First-principles data

| formula | space group | system | theory | remark | result | lab value |
|---|---|---|---|---|---|---|
| NdBi2O4Cl | P4/mmm | (102) surface, ending in O over O and Bi, from the bulk band edges | HSE06 | 4f levels left out | surface ionization energy 6.42 eV | - |
| ordered ZrNb0.5Ta0.5N2 | No. 25 | - | MS-PBEl | - | density of states within about 0.2 eV of the Fermi level 0.407 states/eV per atom | - |
| Al2GaZn2 | No. 12 | - | r2SCAN | - | volume 16.3 Å³ per atom | - |
| alpha-quartz GeO2 | No. 152 | single Ge ↔ O site swap, charge: 0 | r2SCAN | ends as another defect, in which an exchanged atom lies far from the site that it was given | energy to exchange two nearby atoms 11.95 eV | - |
| Ir4GaSn2Pb | P-6m2 | 2 + 2 superlattice | r2SCAN | - | formation energy -0.12 eV per atom | - |
| CuEr3GeS7 | No. 173 | - | r2SCAN+rVV10 | - | density 6.07 g/cm³; energy above competing phases -21 meV/atom | density = 6.0248 g/cm³ (hexagonal, calculated from X-ray cell) |
| Ag2BaGe2 | No. 139 | uniaxial strain ∥ [100]: +0.8% | SevenNet-l3i5 (machine-learned potential) | - | volume 23.8 Å³ per atom | unstrained Ag2BaGe2 (I4/mmm): volume = 22.42 Å³/atom (diffraction) |
| BeZnSe2 | No. 8 | - | r2SCAN | - | electrons per atom (filled shells, Zn 3d) 10; band centre from the valence band top (filled shells, Zn 3d) -6.48 eV; electrons per atom (filled shells, Se 4p) 4.8; band centre from the valence band top (filled shells, Se 4p) -2.72 eV | - |
| VSeS | No. 166 | - | r2SCAN+rVV10 | - | field gradient Vzz (V) -3.85 ×10²¹ V/m²; field gradient's asymmetry (V) 0.00; quadrupole coupling size (V) 4.85 MHz; highest NQR line (V) 1.04 MHz; field gradient Vzz (Se) -13.3 ×10²¹ V/m²; field gradient's asymmetry (Se) 0.00 | - |
| half-Heusler PbPdZr | - | - | PBEsol | - | hole mass (harmonic mean over directions) 0.506 m_e; shear modulus (Hill average) 52.86 GPa; Young's modulus (Hill average) 138.5 GPa; elastic constant C11 182.9 GPa; elastic constant C12 91.24 GPa | - |
| Zn2AuSrGe | No. 107 | - | r2SCAN | - | states at the Fermi level 0.29 per eV per atom | - |
| PbAl2MnO6 | No. 146 | - | HSE06 | not the ground state | bulk modulus 177 GPa | - |